Calculated properties

Calculations on MnFeSb [Pnma] with r2SCAN yield a density of states at the Fermi level with spin-orbit coupling of 0.32 per eV per atom.
With r2SCAN, we obtain for a neutral Sn vacancy in chalcopyrite ZnSnP2 [I-42d] (Sn-rich) (remark: ends as P on Sn's site beside a vacancy of P) a ΔM_tot of 0.0 μ_B.
With r²SCAN+rVV10, we obtain for amorphous Ge26Se69Te5 (remark: a learned potential made the glass) a material density of 4.20 g/cm³.
With PBEsol, we obtain for Al4Cu2RuIr [Cmm2] a lowest Γ-point phonon frequency excluding acoustic modes (imaginary reported as negative) of 107.0 cm-1, an electron-phonon coupling constant λ of 0.246 and an electron mean free path at 300 K of 10.01 nm.
Calculations on SnHgAg2Te4 [I-42m] with r²SCAN+rVV10 yield an average Bader volume of Ag of 25.3 Å³, an average Bader volume of Hg of 30.0 Å³, an average Bader volume of Sn of 26.8 Å³ and an average Bader volume of Te of 39.8 Å³.
With r²SCAN+rVV10, we obtain for NiBa [P63/mmc] a 11 component of the elastic stiffness tensor in Voigt notation of 53.7 GPa, a 12 component of the elastic stiffness tensor in Voigt notation of 21.7 GPa, a 13 component of the elastic stiffness tensor in Voigt notation of 5.7 GPa, a 33 component of the elastic stiffness tensor in Voigt notation of 31.5 GPa and a 44 component of the elastic stiffness tensor in Voigt notation of 0.8 GPa.
With r2SCAN, we obtain for Co4MgB4 [Cmme] a magnetization M of 0.00 μB per atom.
Calculations on C10H8Br2N2Pb [C2/c] with r²SCAN+rVV10 yield an atomic volume of 13.2 A^3/atom. Measurements on it find a volume of 13.90 Å³/atom (293 K, diffraction).
With r²SCAN-L, we obtain for Cr4Ta5 [I4/mmm] (-3% (110) biaxial strain, out-of-plane dimension fixed) a DOS near EF (about ±0.2 eV) of 0.784 states/eV per atom.
With r²SCAN+rVV10, we obtain for Y4AgBiS8 [R3m] a mean on-site force constant Φii of Ag of 35 N/m, a mean on-site force constant Φii of Y of 143 N/m, a mean on-site force constant Φii of Bi of 119 N/m and a mean on-site force constant Φii of S of 105 N/m.
Calculations on the interface between VAu2 and AlGaN2(10-10) with r2SCAN yield an interfacial energy γ of 1.03 J/m2.
Calculations on TaLiO2 [P63/mmc] with r2SCAN yield an in-plane (ab) hole effective mass of 0.57 mₑ and a c-axis hole mass mh,c of 1.5 mₑ.
With HSE06, we obtain for monoclinic Cu2SiS3 [Cc] (+1.2% strain applied along the [001] axis) a calculated E_gap of 2.42 eV. When unstrained Cu2SiS3 (Cc) is measured, the band gap is 2.56 eV (powder).
Calculations on holes in Bi2Pt3Se2 [I213] with HSE06 + SOC yield a Seebeck coefficient at 300 K and a carrier concentration of 1e+18 cm⁻³ of -7 μV K⁻¹, a Seebeck coefficient at 300 K and a carrier concentration of 1e+19 cm⁻³ of -7 μV K⁻¹, a Seebeck coefficient at 300 K and a carrier concentration of 1e+20 cm⁻³ of -7 μV K⁻¹ and a Seebeck coefficient at 300 K and a carrier concentration of 1e+21 cm⁻³ of -5 μV K⁻¹.
Calculations on CoRh3 [Pm-3m] with r2SCAN yield a N_3d(EF) of Co in states/(eV·Co atom) of 1.11 and a N_4d(EF) of Rh in states/(eV·Rh atom) of 0.85.
Calculations on Cs2LiNd(BO3)2 [Pbcm] (at 300 K) with r2SCAN yield a lattice thermal conductivity along the a axis of 0.82 W/(m K), a κph ∥ b of 0.96 W/(m K) and a c-axis lattice thermal conductivity of 1.3 W/(m K).